Simulation summary

PET-OMAD-S (machine-learned potential) predicts that rhombohedral YTlSe2 in R-3m, no. 166 has a lowest optical phonon frequency at Γ (imaginary shown as negative) of 43.55 cm^-1, an average linear thermal expansion coefficient at 300 K of 22.52 ppm/K, a basal-plane linear expansion coefficient α⊥ at 300 K of 8.449 ppm/K, a linear thermal expansivity along c at 300 K of 50.66 ppm/K, a Grüneisen γ(300 K) of 1.969 and a Cp at 300 K of 101.12 J/(mol K).
self-consistent phonons (a learned potential corrected by r2SCAN, on DFT's structure as the potential relaxed it when warm) gives trigonal Ca5MgTi6O18 in P3, no. 143 (temperature: 300) a vibrational free energy F_vib at T = 300 K (SCPH, r²SCAN-corrected ML potential) of 42.7 meV/atom, a lattice vibrational entropy at T = 300 K (SCPH, ML force field corrected to r2SCAN) of 543 J/(mol K), a lowest temperature of dynamical stability from SCPH with an r2SCAN-corrected MLIP of 0.0 K and a SCPH anharmonicity σ at T = 300 K excluding zero-point fluctuations (interatomic potential corrected to the r2SCAN level) of 0.25.
PBEsol, harmonic gives CoGeF6 in R-3 a vibrational entropy at 298 K (PBEsol) of 179.2 J/(mol K), a lowest phonon frequency at cell-doubling q-points (PBEsol, negative if imaginary) of 69 cm^-1, a highest Γ-point phonon frequency without LO-TO splitting (PBEsol) of 604 cm^-1, a PBEsol mean phonon frequency ⟨ω⟩ of 301 cm^-1, a zero-point vibrational energy calculated with PBEsol of 56.0 meV/atom and a ratio of upper to lower edge frequency of the lowest phonon band gap (PBEsol, 1 if no gap) of 1.08.
PBEsol, quasi-harmonic to first order, at constant pressure predicts that LaRu2P2 in I4/mmm has a Cp at 300 K (PBEsol) of 113.5 J/(mol K).
PBEsol gives rhombohedral KO3Br in R3m, no. 160 a lowest optical phonon frequency at Γ (imaginary shown as negative) of 99.35 cm^-1, an average linear thermal expansion coefficient at 300 K of 49.28 ppm/K, a basal-plane linear expansion coefficient α⊥ at 300 K of 70.81 ppm/K, a linear thermal expansivity along c at 300 K of 6.231 ppm/K, a Grüneisen γ(300 K) of 1.378 and a Cp at 300 K of 107.75 J/(mol K). In the lab, KO3Br (R3m) shows a heat capacity of 105.2 J/(mol K) (298 K).
PBEsol gives wurtzite HgS in P63mc a S_298.15 of 87.72 J/(mol K). Measurements on HgS (phase not stated) find a standard entropy of 82.4 J/(mol K) (298 K).
PET-OMAD-S (machine-learned potential) predicts that tetragonal TiHfC2 in P4/mmm, no. 123 has a S_298.15 of 69.32 J/(mol K).
PET-MAD, anharmonic (SCPH), at 300 K, on a structure that the potential relaxed and DFT didn't gives PbBiO2F in P-1 (temperature: 300) a volume at 300 K from SCPH with a machine-learned potential of 18.01 Å^3/atom and a vibrational entropy at 300 K by SCPH in a learned potential of 165.0 J/(mol K).
PBE gives cubic CuY in Pm-3m, no. 221 an average linear thermal expansion coefficient at 300 K of 14.77 ppm/K, a Grüneisen γ(300 K) of 1.585, a Cp at 300 K of 50.68 J/(mol K) and a S_298.15 of 87.48 J/(mol K).
PET-OMAD-S (machine-learned potential) predicts that rock salt caesium fluoride (CsF) has an average linear thermal expansion coefficient at 300 K of 36.84 ppm/K, a Grüneisen γ(300 K) of 1.819, a Cp at 300 K of 51.58 J/(mol K) and a S_298.15 of 94.16 J/(mol K). When CsF (Fm-3m) is measured, the linear thermal expansion coefficient is 32 10⁻⁶/K (NaCl type), the Grüneisen parameter is 1.49 (298.15 K, thermodynamic), the heat capacity is 51.97 J/(mol K) (298 K) and the standard entropy is 93 J/(mol K) (298 K).
r2SCAN+rVV10, harmonic gives NaSnP in R3m an upper-to-lower edge frequency ratio of the lowest phonon band gap (r2SCAN, 1 if no gap) of 1.38, a r2SCAN zero-point vibrational energy of 30.3 meV/atom and a S_vib(298 K, r2SCAN) of 109.2 J/(mol K).
PET-MAD, anharmonic (SCPH), at 300 K, on a structure that the potential relaxed and DFT didn't predicts that tetragonal GaGeSbO6 in P4_2nm, no. 102 (temperature: 300) has a volume at 300 K from SCPH with a machine-learned potential of 10.38 Å^3/atom and a vibrational entropy at 300 K by SCPH in a learned potential of 138.6 J/(mol K).
PET-OMAD-S (machine-learned potential) gives cubic HfZr3N4 in Pm-3m, no. 221 an average linear thermal expansion coefficient at 300 K of 6.529 ppm/K, a Grüneisen γ(300 K) of 1.751, a Cp at 300 K of 158.08 J/(mol K) and a S_298.15 of 159.12 J/(mol K).
PBEsol predicts that rhombohedral magnesium carbodiimide (MgCN2) in R-3m, no. 166 has a lowest optical phonon frequency at Γ (imaginary shown as negative) of 257.0 cm^-1, a Cp at 300 K of 65.60 J/(mol K) and a S_298.15 of 56.84 J/(mol K).
a learned potential, harmonic, at constant volume, on a structure that the potential relaxed and DFT didn't predicts that rhombohedral Li3Co5O8 in R-3m, no. 166 has a harmonic vibrational heat capacity at T = 298 K using a machine-learning force field (MLFF) of 296 J/(mol K).
a learned potential, harmonic, on a structure that the potential relaxed and DFT didn't predicts that orthorhombic Sr2Ca in Pnma, no. 62 (element: Sr) has an edge ratio ν_high/ν_low of the lowest-lying vibrational band gap predicted by an ML potential (1 for a gapless spectrum) of 1, an EZP (ML potential) of 15.7 meV/atom, a vibrational entropy at 298 K from a machine-learning potential of 147.6 J/(mol K), a Sr phonon band center (MLIP) of 75 cm^-1 and an rms displacement of Sr along one axis at 298 K from a machine-learned potential of 0.160 angstrom.
PBEsol, quasi-harmonic to first order, at constant pressure predicts that monoclinic HfMoSb4 in Cm, no. 8 has a Cp at 300 K (PBEsol) of 146.4 J/(mol K).
PBEsol gives tetragonal RuCu2Al3 in P4/mmm, no. 123 a lowest optical phonon frequency at Γ (imaginary shown as negative) of 121.4 cm^-1, an average linear thermal expansion coefficient at 300 K of 12.22 ppm/K, a Grüneisen γ(300 K) of 1.976, a Cp at 300 K of 138.66 J/(mol K) and a S_298.15 of 165.12 J/(mol K).
PET-OMAD-S (machine-learned potential) predicts that tetragonal WCu in P4/nmm, no. 129 has a lowest optical phonon frequency at Γ (imaginary shown as negative) of 92.45 cm^-1, an average linear thermal expansion coefficient at 300 K of 8.514 ppm/K, a basal-plane linear expansion coefficient α⊥ at 300 K of 6.232 ppm/K, a linear thermal expansivity along c at 300 K of 13.08 ppm/K, a Grüneisen γ(300 K) of 1.924 and a Cp at 300 K of 48.30 J/(mol K).
r2SCAN, quasi-harmonic to first order, at constant pressure, with the electrons' part, if any gives cubic KMgBS3 in P2_13, no. 198 a CP (r²SCAN, T = 300 K) of 129.6 J/(mol K).
a learned potential, harmonic, on a structure that the potential relaxed and DFT didn't predicts that LaRu2Ge2 in I4/mmm (element: Ge) has an edge ratio ν_high/ν_low of the lowest-lying vibrational band gap predicted by an ML potential (1 for a gapless spectrum) of 1, an EZP (ML potential) of 32.4 meV/atom, a vibrational entropy at 298 K from a machine-learning potential of 163.0 J/(mol K), a Ge phonon band center (MLIP) of 202 cm^-1 and an rms displacement of Ge along one axis at 298 K from a machine-learned potential of 0.070 angstrom.
a learned potential, quasi-harmonic to first order, at constant pressure, on a structure that the potential relaxed and DFT didn't gives orthorhombic Y3Tc in Pnma, no. 62 a MLIP-predicted specific heat at constant pressure at 300 K of 97.6 J/(mol K).
PET-MAD, harmonic (on a structure that the potential relaxed and DFT didn't) gives tetragonal CaTaWH6 in I4mm, no. 107 (element: H) an edge ratio ν_high/ν_low of the lowest-lying vibrational band gap predicted by an ML potential (1 for a gapless spectrum) of 3.61, an EZP (ML potential) of 159.3 meV/atom, a vibrational entropy at 298 K from a machine-learning potential of 108.0 J/(mol K), a harmonic vibrational heat capacity at T = 298 K using a machine-learning force field (MLFF) of 87.3 J/(mol K), a H phonon band center (MLIP) of 1205 cm^-1 and an rms displacement of H along one axis at 298 K from a machine-learned potential of 0.129 angstrom.
PBEsol gives Heusler ZrCu2Al in Fm-3m, no. 225 a lowest optical phonon frequency at Γ (imaginary shown as negative) of 134.7 cm^-1, an average linear thermal expansion coefficient at 300 K of 11.17 ppm/K, a Grüneisen γ(300 K) of 1.773, a Cp at 300 K of 95.92 J/(mol K) and a S_298.15 of 133.24 J/(mol K).